Computed values

crystal  space group  system  method  result  lab value
CuLaO₃  P2₁/c, no. 14  -  DFT-r2SCAN  m_e* (DOS) 12 mₑ; effective DOS N_c (T = 300 K) 1e+21 cm⁻³; E_CB2 − E_CB1 0.00 eV; effective mass of holes 3.6 mₑ; m*_DOS,h 7.9 mₑ; valence-band effective DOS at 300 K 5.5e+20 cm⁻³  -
RbLiNpSe3  P21/m  -  r2SCAN+rVV10  m_e* (DOS) 12 mₑ; effective DOS N_c (T = 300 K) 1e+21 cm⁻³; energy offset of the next same-spin conduction band 0.08 eV; effective mass of holes 2.5 mₑ; m*_DOS,h 4.2 mₑ; valence-band effective DOS at 300 K 2.1e+20 cm⁻³  -
h-ZrRuP  P-62m  -  DFT-r2SCAN  maximum phonon wavenumber 373 cm⁻¹; centroid of the phonon DOS 214 cm⁻¹; Debye temp. (from avg. phonon frequency) 411 K; largest phonon band gap 30 cm⁻¹; ZPVE 39.8 meV/atom; constant-volume specific heat capacity at 298 K 0.303 J/g·K  Debye temperature 345 K (calorimetric, low-temperature specific heat)
AlGaInSb₃  Imm2, no. 44  Si incorporated on the Ga sublattice  DD-RSH-CAM  (0/+) charge transition level above the VBM 1.04 eV; donor ionization energy (0/+) 0.00 eV  -
HfFe  Pm-3m  -  DFT-r2SCAN  bulk elastic modulus 157 GPa  -
CoHf₂SrP₄  C2/m, no. 12  -  DFT-r2SCAN  mean atomic volume 19 A^3/atom  -
TlCl  Pm-3m  -  AM05  elastic stiffness constant C33 42.4 GPa; elastic stiffness constant C44 7.4 GPa; elastic stiffness constant C66 7.4 GPa  C44 7.69 GPa (cubic, single crystal, 298 K)
K₆U₅O₂₃As₂  P2₁/c, no. 14  -  DFT-r2SCAN  hole effective mass along a* 3.3 mₑ; effective hole mass along the crystallographic c axis 4.5 mₑ  -